Calculated properties

In experiments on unstrained Cu2ZnSnSe4 (tetragonal (kesterite or stannite), I-4), the band gap is 0.95 eV (300 K, spectroscopic ellipsometry). Calculations on kesterite Cu2ZnSnSe4 (I-4) (-0.5% biaxial strain in the (100) plane) with GGA-PBEsol yield a calculated band-gap energy of 0.0 eV.
With HSE, we obtain for Ag3BrCl4 (Cc) a calculated band-gap energy of 0.5 eV.
Calculations on In₅Ga₂Bi₂ (Cmce, No. 64) with r²SCAN+rVV10 yield a calculated band-gap energy of 0.0 eV.
Calculations on MgGaAlSe2TeS (P1) (P1 order with 100% unlike pairs) with mBEEF yield a calculated band-gap energy of 2.6 eV.
With HSE, we obtain for Mo₃B₂ (P4/mbm, No. 127) a calculated band-gap energy of 0.0 eV.
Calculations on the (010) surface of BaO₆Cl₂ (Fdd2, No. 43) (6.7 Å thick) with HSE yield a calculated band-gap energy of 7.1 eV.
Calculations on SnPtS3Te (P3m1) with LDA (remark: doubtful: it relaxed to a cell whose proportions differ from the given one's by over 8%) yield a calculated band-gap energy of 0.0 eV.
With DSH, we obtain for PbTiTeO6 (P-6c2) a calculated band-gap energy of 3.8 eV.
Calculations on HgPt2O6 (Pnnm) with r²SCAN yield a calculated band-gap energy of 0.0 eV.
With r²SCAN, we obtain for Ga₃O₃N (Pm, No. 6) a calculated band-gap energy of 1.6 eV.
With DD-r²SCANH with spin-orbit coupling, we obtain for RbAg₂SbS₄ (P3₂21, No. 154) (r2SCAN+rVV10 optimized structure) a calculated band-gap energy of 2.1 eV.
Calculations on VTaGe₄ (C2/m, No. 12) with HSE12s yield a calculated band-gap energy of 0.0 eV.
With r²SCAN, we obtain for YMg8Ag4 (I4/mmm) a calculated band-gap energy of 0.0 eV.
Calculations on α-O (C2/m, No. 12) (under 1.5 GPa) with PBEsol+SOC yield a calculated band-gap energy of 1.0 eV.
With HSE12, we obtain for W₂GaC (P6₃/mmc, No. 194) a calculated band-gap energy of 0.0 eV.
Calculations on SrZnSO₅ (C2/c, No. 15) with r²SCAN+D3(BJ)-ATM yield a calculated band-gap energy of 2.3 eV.
With r²SCAN+rVV10, we obtain for Sr₈AuBi₅ (I-4, No. 82) a calculated band-gap energy of 0.8 eV.
Calculations on RbNa₂AgO₂ (Pnnm, No. 58) with HSE yield a calculated band-gap energy of 3.2 eV.
With HISS, we obtain for ScBiFe₂O₆ (R3, No. 146) (↑↓↑↓ spin stacking of (0001) planes) a calculated band-gap energy of 3.7 eV.
Calculations on SrCa₂Ga₂ (P4/mbm, No. 127) with r²SCAN yield a calculated band-gap energy of 0.0 eV.
When BiO(IO3) (Pca21) is measured, the optical gap is 3.17 eV (powder, indirect, hydrothermal 72 h, 52 nm crystallites, diffuse reflectance Tauc plot). Calculations on BiO(IO3) (Pca21) with DD-r²SCANH with spin-orbit coupling yield a calculated band-gap energy of 3.9 eV.
With HSE, we obtain for Hf3ZrSn2C2 (P3m1) a calculated band-gap energy of 0.0 eV.
Calculations on Y₃AlO₆ (Cmc2₁, No. 36) with HSE yield a calculated band-gap energy of 6.1 eV.
Calculations on FePaF₆ (Immm, No. 71) with HSE yield a calculated band-gap energy of 3.6 eV.
Calculations on CsPuSiS₄ (P-1, No. 2) with HSE yield a calculated band-gap energy of 2.9 eV.
Calculations on Zn₂ZrMo₄N₈ (P2/c, No. 13) with HSE yield a calculated band-gap energy of 1.0 eV.
Calculations on Zn₂Sn₂AsP₂Sb (P1, No. 1) with GGA-PBEsol (remark: doubtful: the gap is so narrow that the bands may be crossed or inverted) yield a calculated band-gap energy of 0.1 eV.
With HSE, we obtain for a disordered solid solution of GaAlSb (Ga content 11.1%) (F-43m, No. 216) a calculated band-gap energy of 1.7 eV.
Calculations on GaAl₂B₂N₅ (Cm, No. 8) (+1.8% [001]/[010] shear strain) with HSE yield a calculated band-gap energy of 4.3 eV.
With HSE, we obtain for ZrTiBSe (R3m, No. 160) a calculated band-gap energy of 0.0 eV.
Calculations on TiW₂Al₅ (P4/mmm, No. 123) (uniaxially strained by -0.5% along [110]) with LAK yield a calculated band-gap energy of 0.0 eV.
Calculations on NbMo₂Se₄Te₂ (P-6m2, No. 187) (uniaxially strained by +0.8% along [11-20]) with HSE06+D3(BJ) yield a calculated band-gap energy of 0.0 eV.